DFT results

Calculations on rhombohedral LiNi2NbO6 (lithium nickel niobium oxide) in R3 with r2SCAN meta-GGA yield a magnetic moment of 0.00 μB per atom.

Calculations on trigonal ordered Cd0.5Zn0.5S in P3m1 with PET-OMAD-S (machine-learned potential) yield a formation energy of -0.70 eV per atom.

With SCAN, we obtain for GaAlP2 in P-4m2 a volume of 20.3 Å³ per atom.

Calculations on delafossite copper gallium oxide with PET-OMAD-S (machine-learned potential) yield a bulk modulus of 162 GPa. In the lab, it shows a bulk modulus of 202 GPa (delafossite, powder).

With a calculation of effective masses (r2SCAN on HSE06's structure, without spin-orbit coupling), we obtain for rhombohedral Mg2LuSbO6 in R3 a mean hole mass of 7.72 mₑ, a density-of-states mass of the electrons of 0.41 mₑ, an electron mass in the lightest direction of 0.42 mₑ, an electron mass in the heaviest direction of 0.42 mₑ, an electrons' distance to the next band at their edge of 3.62 eV and a density-of-states mass of the holes of 19.19 mₑ.

Calculations on cubic intermetallic ZrFeCo2 in Fm-3m with r2SCAN meta-GGA yield a magnetic moment of 1.45 μB per atom.

Calculations on an ultrathin sheet of trigonal PtPBr in P3m1 (1 layer) with optB88-vdW (remark: doubtful: it includes the strain energy of another functional's geometry) yield a cleavage energy of 0.32 J/m².

Calculations on orthorhombic Li3BeO5P in Pna21 with HSE06 hybrid DFT yield a volume of 9.0 Å³ per atom.

With isotropic Eliashberg theory in PBEsol, we obtain for Ti2AlO in P63/mmc a superconducting temperature by isotropic Eliashberg theory of 4.9 K.

Calculations on CuCoP2O7 in P1 with r2SCAN+U yield a largest atomic moment of 2.57 μB, a magnetisation of 0.00 T and a lead of parallel spins over the best other order of -11 meV per magnetic atom.

With r2SCAN meta-GGA, we obtain for cubic NaBe2B (sodium beryllium boride) in Fm-3m a magnetic moment of 0.00 μB per atom.

With r2SCAN meta-GGA, we obtain for monoclinic Zn3Cs2N2S in Cc a density of 4.32 g/cm³, an energy above competing phases of 54 meV/atom and a cohesive energy of 2.72 eV/atom.

With r2SCAN meta-GGA, we obtain for tetragonal KBe2P2 (potassium beryllium phosphide) in I4/mmm a magnetic moment of 0.00 μB per atom.

Calculations on hexagonal Mo2CSi in P-6m2 with GGA-PBE yield a formation energy of -0.12 eV per atom.

With GGA-PBEsol, we obtain for monoclinic lanthanum tantalate in P21/c a lattice constant a of 7.624 Å, a lattice constant b of 5.533 Å, a lattice constant c of 7.789 Å, a density of 7.908 g/cm³, a mean distance to the nearest neighbour of 2.029 Å and a β of the conventional cell of 101.1 °. In experiments on LaTaO4 (P21/c), a = 7.701, b = 5.561 Å (monoclinic P21/c, ceramic, powder XRD, on the paper's own axes).

Calculations on tetragonal NiLuBC in P4/nmm with GGA-PBEsol yield a resistivity from phonons at 300 K (in the basal plane) of 18.14 μΩ cm, a resistivity from phonons at 300 K (along c) of 14.91 μΩ cm, an electron-phonon coupling constant λ of 0.268 and an electrons' mean free path at 300 K of 14.15 nm.

Calculations on NaPb2LaSe4 in I4/mmm with HSE06 hybrid DFT yield a formation energy of -1.28 eV per atom.

With GGA-PBE, we obtain for rhombohedral intermetallic Li2Mg2In in R-3m a density of 2.86 g/cm³, an energy above competing phases of 15 meV/atom, a cohesive energy of 1.89 eV/atom and a states at Fermi level of 0.24 per eV per atom.

Calculations on tetragonal Mn3GeN in I4/mcm with r2SCAN meta-GGA yield a root-mean-square Fermi velocity of 3.72 10⁵ m/s and an excess of the majority spin's squared plasma frequency over the minority's of -0.1 eV².

Calculations on a sheet of Ga2SeS in P3m1 (2 layers) with PBE+D3(BJ) yield a cleavage energy of 0.31 J/m².

Calculations on Hg3Br2 in C2/m with r2SCAN+D4 yield a holes' least distance to the next band, among the states near their edge of 0.47 eV, a hole mass in the lightest direction of 0.29 mₑ, a hole mass in the heaviest direction of 1.47 mₑ and a holes' distance to the next band at their edge of 1.12 eV.

With VASP (HSE06 single points, Freysoldt), we obtain for threefold vacancy beside Sc in HfO2 at Δμ(O) = −2.8 eV a relaxation energy of the first electron of 1.19 eV, an optical depth of the first electron of 2.94 eV and a binding energy of 0.917 eV.

With r2SCAN, for the best-conducting or the mean polarisation, we obtain for rhombohedral NaZrS2 (sodium zirconium sulfide) in R-3m a photon energy at which transitions between bands give an ε2 of 1 for the best-conducting or the mean polarisation of 2.59 eV and an energy of the lowest plasmon for the best-conducting or the mean polarisation of 1.81 eV.

With GGA-PBEsol, we obtain for body-centered cubic tantalum (+1% biaxial strain in the (001) plane, other dimensions held) a mean distance to the nearest neighbour of 2.859 Å, a shortest distance from Ta to its first shell of neighbours of 2.859 Å and a longest distance from Ta to its first shell of neighbours of 2.859 Å.

Calculations on kusachiite (copper bismuth oxide) with r2SCAN meta-GGA yield a density of 8.58 g/cm³, an energy above competing phases of -25 meV/atom and a cohesive energy of 3.99 eV/atom. Measurements on it find a density of 8.5 g/cm³ (kusachiite).

With PET-MAD-S 1.6 (machine-learned potential), we obtain for KTaSe3 in Pm-3m a volume of 26.2 Å³ per atom.

Calculations on ferroelectric sodium nitrite with HSE06 hybrid DFT yield a theoretical least direct gap of 4.59 eV. Experiment gives it an optical gap of 3.14 eV (single crystal, 298 K, approximate, optical absorption edge).

Calculations on Zr5Ge3B in P63/mcm with r2SCAN meta-GGA yield a density of 7.01 g/cm³, an energy above competing phases of 20 meV/atom, a cohesive energy of 6.05 eV/atom and a states at Fermi level of 0.54 per eV per atom.

Calculations on antifluorite magnesium silicide (+1% biaxial strain in the (110) plane) with DFT-LDA yield an energy relative to the unstrained cell of 1.430 meV/atom and a mean in-plane stress, positive in tension of 1.336 GPa.

With GGA-PBEsol, we obtain for HfZrN2 in P-6m2 (remark: doubtful) a mean Fermi velocity of 4.806 10⁵ m/s.

Calculations on calcite-type aluminum orthoborate (face: (0 0 1)) with r2SCAN, with faces that PET-OMat relaxed and DFT didn't yield a formation energy of a 5 nm particle, from slabs that a learned potential alone relaxed of -2.900 eV per atom.

With r2SCAN+rVV10, we obtain for tetragonal GaEuHF4 in P4/nmm a formation energy of -2.82 eV per atom.